Ni$_{2}$CuSn in I4/mmm, (001) in-plane biaxial strain of +2% / r²SCAN+rVV10 / mean atomic volume 13 Å3/atom; vs observed: unstrained Ni2CuSn (Fm-3m): volume = 13.05 Å³/atom (diffraction)
Cs$_{2}$LiPO$_{4}$ in Cmc2$_{1}$ / r²SCAN, of the electrons alone, at long wavelengths / optical anisotropy Δn 0.017 / refraction index 1.628
Zn4BeS5 in I-4m2, (001) surface, ending in half a plane of Be over S / r²SCAN / theoretical energy gap at the surface 3.10 eV
Hf$_{2}$ON$_{2}$ in P1, O vacancy ($\mathrm{V_{O}}$), on the 1a site, fractional coordinates 0.56, 0.03, 0.78 / r²SCAN with HSE06 band edges (remark: further charges may be stable) / transition level ε(2+/1+) measured from the VBM 1.63 eV / transition level ε(2+/1+) measured down from the CBM 1.52 eV / transition level ε(1+/0) measured from the VBM 2.12 eV / transition level ε(1+/0) measured down from the CBM 1.04 eV
LaWO$_{4}$Cl in Pnma / r²SCAN / electron density-of-states effective mass 2.9 m0 / CB effective density of states at room temperature 1.3e+20 cm⁻³ / energy separation to the next conduction band 0.00 eV / hole effective mass m$_{h}$* 2.5 m0 / valence-band density-of-states effective mass 4.5 m0 / N$_{V}$ (300 K) 2.4e+20 cm⁻³
RbAg$_{2}$H$_{2}$F in I4/mmm / rSCAN / formation energy per atom -0.5 eV atom⁻¹
zinc phosphorus triselenide (Zn$_{2}$P$_{2}$Se$_{6}$) in C2/m / r²SCAN+rVV10 / energy above the hull (EAH) 0.0 meV atom⁻¹ / cohesion energy 3.05 eV atom⁻¹ / mass per unit volume 4.82 g/cc
LaRhPdIn in P-6m2 / r²SCAN / 4d-projected electron count per Pd site in the occupied bands 9.3 / centroid of the occupied Pd 4d PDOS (E$_{F}$ = 0) -3.10 eV / 5s-projected electron count per In site in the occupied bands 1.2 / centroid of the occupied In 5s PDOS (E$_{F}$ = 0) -6.02 eV / 5p-projected electron count per In site in the occupied bands 2.0 / centroid of the occupied In 5p PDOS (E$_{F}$ = 0) -2.73 eV
Fr$_{2}$HfF$_{6}$ in P-3m1 / GGA-PBEsol / static relative permittivity 9
CaPdCuGa$_{2}$ in I-4m2, at 5 GPa / vdW-DF3-opt1 / theoretical energy band gap 0.0 eV
TlCdInI$_{3}$Br$_{3}$ in P1 / HSE06 / mean atomic volume 39 Å3/atom
La5MgAl3 in P63/mcm / r²SCAN / magnitude of the Al quadrupole coupling constant 3.38 MHz / highest-frequency Al NQR line 0.995 MHz
MnFe in P4/mmm / r²SCAN / magnetization 1.15 T / Fermi-level spin polarization -29 %
HgZnSe$_{2}$ in Pmn2$_{1}$ / r²SCAN with spin–orbit coupling (remark: The undoped crystal's own electrons and holes change the coefficient by 10 μV/K or more up to 10¹⁹ per cm³ at 600 K and up to 10¹⁹ at 900 K, and the second set's often at heavier doping and lower temperature too. Those values, of which some even have their sign reversed, hang on the gap, and on giving electrons and holes the same relaxation time. r2SCAN usually makes a gap too narrow) / intrinsic σ/τ along c at 600 K 0.13 ×10¹⁸ per Ω m s / intrinsic σ/τ along c at 900 K 0.61 ×10¹⁸ per Ω m s
Th$_{3}$Sb$_{2}$N$_{2}$ in C2/m / r²SCAN / 6d-projected electron count per Th site in the occupied bands 2.0 / centroid of the occupied Th 6d PDOS (E$_{VBM}$ = 0) -3.10 eV / 5f-projected electron count per Th site in the occupied bands 0.6 / centroid of the occupied Th 5f PDOS (E$_{VBM}$ = 0) -2.18 eV / 5s-projected electron count per Sb site in the occupied bands 1.5 / centroid of the occupied Sb 5s PDOS (E$_{VBM}$ = 0) -8.84 eV
MgCdTe2 in Pmc21 / r²SCAN+rVV10 / rms displacement of Mg along the a axis at 298 K 0.145 angstrom / square root of the b-axis mean-square displacement of Mg at 298 K 0.146 angstrom / rms thermal displacement of Mg atoms parallel to c at 298 K 0.147 angstrom / rms displacement of Cd along the a axis at 298 K 0.152 angstrom / square root of the b-axis mean-square displacement of Cd at 298 K 0.155 angstrom / rms thermal displacement of Cd atoms parallel to c at 298 K 0.157 angstrom
Y$_{2}$NbRh$_{5}$Ga$_{2}$ in P4/mbm / r²SCAN / unscreened plasma frequency 3.59 eV / rms electron group velocity at E$_{F}$ 4.78 ×10⁵ m/s / λ × ρ$_{0}$ 19.0 ×10⁻¹⁶ Ω m² / ω$_{p}$,min 1.83 eV / maximum plasma energy ħω_p 5.66 eV / resistivity × MFP along the best axis 7.83 ×10⁻¹⁶ Ω m²
LaMnO4 in P21/c / r²SCAN+U / Pugh ratio (K/G) 2.50 / longitudinal sound velocity 5.55 km s⁻¹ / v$_{t}$ 2.84 km s⁻¹ / average sound velocity 3.18 km s⁻¹ / T$_{D}$ 396 K / minimum lattice thermal conductivity 1.1 W/(m·K)
CoNiGe2Si2 in R3m / GGA-PBEsol / theoretical energy band gap 0.0 eV
Pmc21 ScAlN2(100) [wurtzite (11-20)] on I41/amd LuVO4(110) / r²SCAN+rVV10 / ideal work of separation 1.53 J m-2 / closest atomic contact across the interface 1.80 angstrom / interfacial dipole 0.390 eV
C12H14N2NiO4 in C2/c / r²SCAN+rVV10 / electron effective mass at 5° from the c axis 9.8 m0 / electron effective mass along [010] 13 m0 / effective electron mass at 5° to the a* axis 24 m0
Ca$_{2}$YBiO$_{6}$ in R3 / r²SCAN / static relative permittivity 14
K$_{2}$NpO$_{4}$ in I4/mmm / r²SCAN+rVV10 / mass per unit volume 5.25 g/cc / energy above the convex hull of competing phases -74 meV atom⁻¹ / cohesion energy 5.34 eV atom⁻¹
Sr$_{2}$AlAsO$_{6}$ in Fm-3m, uniaxial [111] strain of -1% / GGA-PBEsol / E$_{strain}$ 1.381 meV atom⁻¹ / uniaxial stress σ (positive in tension) -3.770 GPa
CaMg14Al in Amm2 / r²SCAN / number of interstitial electrons per formula unit 0.38
Tl$_{2}$PbZrSe$_{4}$ in C2/c / r²SCAN with spin–orbit coupling (remark: The undoped crystal's own electrons and holes change the coefficient by 10 μV/K or more up to 10¹⁸ per cm³ at 900 K, and the second set's often at heavier doping and lower temperature too. Those values hang on the gap, and on giving electrons and holes the same relaxation time. r2SCAN usually makes a gap too narrow. HSE06 gives these bands a gap of 0.82 eV) / thermopower S (undoped, T = 300 K) 122 μV K⁻¹ / thermopower S (undoped, T = 600 K) 87 μV K⁻¹ / thermopower S (undoped, T = 900 K) 118 μV K⁻¹
Ba3Mn2O5 in Immm / HSE06 (remark: not the ground state) / net magnetic moment μ 0.7 Bohr magnetons per atom
CuFeRh$_{2}$O$_{5}$ in Cmc2$_{1}$ / r²SCAN+U / mean atomic volume 11 Å3/atom
BaLa2Te3 in P-3m1 / r²SCAN / shear modulus 23 GPa / Young modulus 59 GPa
Sr$_{2}$ScPt$_{7}$P$_{3}$ in I-4m2 / r²SCAN / formation energy per atom -1.1 eV atom⁻¹
Pd2HfGe in Cmcm / r²SCAN / Pd-site V$_{zz}$ 4.55 ×10²¹ V/m² / (V$_{xx}$ − V$_{yy}$)/V$_{zz}$ at the Pd site 0.80 / magnitude of the Pd quadrupole coupling constant 72.6 MHz / highest-frequency Pd NQR line 19.9 MHz / Hf-site V$_{zz}$ -7.60 ×10²¹ V/m² / (V$_{xx}$ − V$_{yy}$)/V$_{zz}$ at the Hf site 0.59
YMgAgGa in F-43m / r²SCAN / unscreened plasma frequency 5.34 eV / rms electron group velocity at E$_{F}$ 8.56 ×10⁵ m/s / λ × ρ$_{0}$ 14.8 ×10⁻¹⁶ Ω m²